Simulation summary

When AsInO4 (Cmcm, #63) is calculated with PBE, the lowest optical phonon at the zone centre (negative if imaginary) is 71.18 cm⁻¹.
We ran CHGNet 0.3.0 (machine-learned potential) on nickeline (AsNi) (P6_3/mmc, #194) (uniaxially strained by -0.75% along [0001]) and found that its lowest optical phonon at the zone centre (negative if imaginary) is 67.43 cm⁻¹.
When ZrWN (P4/nmm) is calculated with PET-MAD-S 1.6 (machine-learned potential), the lowest optical phonon at the zone centre (negative if imaginary) is 58.90 cm⁻¹.
We ran PBEsol on orthorhombic FeSe2 and found that its lowest optical phonon at the zone centre (negative if imaginary) is 149.5 cm⁻¹, its mean lattice thermal conductivity at 300 K is 30.34 W/(m K) and its mean lattice thermal conductivity at 300 K with a single isotope of each element is 36.13 W/(m K). Experimentally, it has a thermal conductivity of 7.96 W/(m K) (polycrystal, 99.7% dense, 300 K, less the electrons' part, laser flash).
When ordered Mg0.5Zn0.5O (P6_3mc, #186) is calculated with PBEsol, the lowest optical phonon at the zone centre (negative if imaginary) is 78.14 cm⁻¹, the mean lattice thermal conductivity at 300 K is 35.76 W/(m K), the lattice thermal conductivity across the c axis at 300 K is 41.88 W/(m K), the lattice thermal conductivity along the c axis at 300 K is 23.50 W/(m K) and the mean lattice thermal conductivity at 300 K with a single isotope of each element is 38.83 W/(m K).
We ran SevenNet-0 (machine-learned potential) on β′-CuZn (ε_biax = -1% in the (111) plane) and found that its lowest optical phonon at the zone centre (negative if imaginary) is 174.4 cm⁻¹.
When Ti2NbCN2 (I4mm) is calculated with PET-OMat-S (machine-learned potential), the lowest optical phonon at the zone centre (negative if imaginary) is 172.6 cm⁻¹.
We ran PBEsol on rock-salt LaTe (Fm-3m) (-4.5% biaxial strain in the (111) plane) and found that its lowest optical phonon at the zone centre (negative if imaginary) is 156.2 cm⁻¹, its resistivity from phonons at 300 K (in the basal plane) is 19.07 μΩ cm, its resistivity from phonons at 300 K (along c) is 19.71 μΩ cm, its electron-phonon coupling constant λ is 0.321 and its electrons' mean free path at 300 K is 7.788 nm. Measurements on unstrained LaTe (NaCl type, Fm-3m) find a resistivity of 50 μΩ cm.